Calculated properties

formula & symmetry & case & expt. & functional & remark & result \\
\hline
CrPaOsO6 & P-31c & - & - & r²SCAN+U & - & field gradient Vzz (Cr) -0.67 ×10²¹ V/m²; field gradient's asymmetry (Cr) 0.03; quadrupole coupling size (Cr) 2.44 MHz; highest NQR line (Cr) 1.22 MHz; field gradient Vzz (O) 7.80 ×10²¹ V/m²; field gradient's asymmetry (O) 0.39 \\
S2 Se3 Te1 Y6 & C2/m, No. 12 & - & - & DFT-r2SCAN & - & interband ε2 (3 eV) 1.8; interband ε2 (5 eV) 6.2 \\
Al1 Ni4 Pt1 & C2/m, No. 12 & - & - & DFT-r2SCAN & - & nearest neighbours (Ni–Ni) 2.48 Å; nearest neighbours (Ni–Al) 2.51 Å; nearest neighbours (Pt–Al) 2.54 Å \\
ScZn11Ga & C2/m & - & - & DFT-r2SCAN & - & width of hyperbolic range 0.00 eV; mean interband ε2 from 800 to 2500 nm 43 \\
Cl6 Cs1 Ge1 V1 & P312, No. 149 & - & - & r²SCAN+U+rVV10 shifted to the HSE06 gap & - & refractive index at long wavelengths 1.87; electronic permittivity 3.48; refractive index at 589 nm 1.68; birefringence at long wavelengths 0.145; birefringence at 589 nm 0.049; onset of direct absorption at 1 per μm 1.97 eV \\
Sb5 Sc6 Te1 & C2/m, No. 12 & - & - & r²SCAN+rVV10 & - & shear modulus 44 GPa; Young's modulus 110 GPa \\
Ca1 La1 Zn1 & I4mm, No. 107 & - & - & rMS-RPBEl & - & volume 31.4 Å³/atom \\
Mg1 Nb1 Zr2 & C2/m, No. 12 & - & - & DFT-r2SCAN & - & interband ε2 (0.5 eV) 93; interband ε2 (0.75 eV) 72; interband ε2 (1 eV) 49; interband ε2 (1.25 eV) 34; interband ε2 (1.5 eV) 29; interband ε2 (2 eV) 25 \\
F6 Se1 & R$\bar{3}$, No. 148 & gap: G0W0 & - & the Bethe-Salpeter equation (on r²SCAN's bands) & - & binding energy of the lowest singlet exciton by the Bethe-Salpeter equation 4.254 eV; height of the first bright exciton above the lowest singlet 1122 meV; separation of the lowest singlet from the first that isn't dark 1122 meV; total oscillator strength of the first bright exciton 1.20 per nm³; best-polarised oscillator strength of the first bright exciton 1.8 per nm³; height of the lowest singlet exciton above the lowest triplet 492.1 meV \\
Rb3KI8 & Cm & - & - & DFT-HSE06 & doubtful: it includes the strain energy of another functional's geometry & energy of formation -1.17 eV/atom \\
Br6 Cs2 Na1 U1 & Fm$\bar{3}$m, No. 225 & - & - & r²SCAN+U & - & highest NQR line (Br) 23.3 MHz \\
Al2 Ru3 W1 & - & thin (110)-oriented layer, about 8 Å thick ({110} on the underlying cubic axes), with Cu for the outermost Al & - & DFT-r2SCAN & - & density of states within about 0.2 eV of the Fermi level 0.799 states/eV per atom \\
Ba3 Ga9 Pt2 & Immm, No. 71 & - & - & DFT-r2SCAN & - & unscreened plasma energy of free electrons 3.35 eV; least unscreened plasma energy over polarisations 3.13 eV; lowest plasmon 11.89 eV; plasmonic quality −ε1/ε2 at 633 nm 0.09; sunlight absorbed by an opaque piece 42 %; daylight through a 10 nm film 22 % \\
β-Al0.25In0.25Ga1.5O3/β-Al0.75Ga1.25O3 on β-Ga2O3(010) & - & - & - & a dielectric-dependent hybrid+SOC & - & electron barrier from the first layer into the second 0.757 eV; computed first layer's gap 5.016 eV; computed second layer's gap 5.781 eV \\
FeSi-type PtAl & - & +3.6% uniaxial strain along [111], other dimensions held & - & MEAM (force field) & - & energy relative to the unstrained cell 14.82 meV/atom; uniaxial stress, positive in tension 8.368 GPa \\
Mn2 N3 Si1 & Cmc2$_{1}$, No. 36 & - & - & DFT-r2SCAN & - & bulk modulus 166 GPa \\
Sb1 Ti2 V1 & P4$_{2}$/mmc, No. 131 & - & - & r²SCAN+SOC & - & orbital moments (spins along c, V) -0.016 μB; orbital moments (spins along a, V) -0.020 μB \\
Ni3 Pt1 Si4 & P2$_{1}$/m, No. 11 & - & - & r²SCAN+DMFT at 600 K with a fixed double counting & - & magnetic ions' share of the states at the poorer edge of the gap by DMFT, taken as 0 if there is no gap or a wide band sets it 0.00 % \\
In2Al2N3As & Pmm2 & - & - & DFT-PBEsol & - & density of states within about 0.2 eV of the Fermi level 0.118 states/eV per atom \\
Cd2 Se3 Te1 Zn2 & C2, No. 5 & I$_{\mathrm{Te}}$, 1 in 4 & - & DFT-r2SCAN & - & substitution energy 1.07 eV \\
S2 Y3 & R$\bar{3}$m, No. 166 & - & - & DFT-r2SCAN & - & shear modulus 45.5 GPa; Young's modulus 114 GPa; Poisson ratio 0.25; density 4.55 g/cm³; hydrostatic bulk modulus 76.6 GPa; universal anisotropy index 0.75 \\
Ga2 Sr1 Zn3 & C2/m, No. 12 & - & - & DFT-r2SCAN & - & width of hyperbolic range 0.00 eV; mean interband ε2 from 800 to 2500 nm 36 \\
BAlCaNaO$_{x}$ glass (B:Al:Ca:Na = 37:29:23:11) & - & - & - & r²SCAN with HSE06's shift & a learned potential made the glass & computed Tauc gap 6.080 eV; refractive index at 633 nm 1.599 \\
Li2 Mo1 O6 Te1 & P2$_{1}$/c, No. 14 & - & volume 12.17 Å³/atom (293 K, diffraction) & PBE+U & - & volume 12.7 Å³/atom \\